{"formula": "SrAuO2", "sg": "C2/m", "xc": "PBE0, of the electrons alone, at long wavelengths", "birefringence": 0.369, "refractive index": 2.229}
{"formula": "wurtzite zinc monoxide", "sg": "P6_3mc", "xc": "B3LYP, of the electrons alone, at long wavelengths", "birefringence": 0.011, "refractive index": 1.957, "measured": "size of the birefringence = 0.016 (hexagonal, at 589 nm), refractive index = 1.99 (at 589 nm)"}
{"formula": "K2TiO3", "sg": "Cmcm", "xc": "HSE06, of the electrons alone, at long wavelengths", "birefringence": 0.155, "refractive index": 1.721}
{"formula": "La2GeP2O2", "sg": "P-4m2", "xc": "r2SCANh, of the electrons alone, at long wavelengths", "birefringence": 0.380, "refractive index": 2.887}
{"formula": "magnesium ditantalate (MgTa2O6)", "sg": "P4_2/mnm", "xc": "r2SCAN, of the electrons alone, at long wavelengths", "birefringence": 0.098, "refractive index": 2.164, "measured": "refractive index = 2.18 (along c, direct focusing in a polarizing microscope)"}
{"formula": "ferroelectric lithium metatantalate", "sg": "R3c", "xc": "PBE0, of the electrons alone, at long wavelengths", "birefringence": 0.000, "refractive index": 2.072, "measured": "size of the birefringence = 0.002 (stoichiometric composition), refractive index = 2.18"}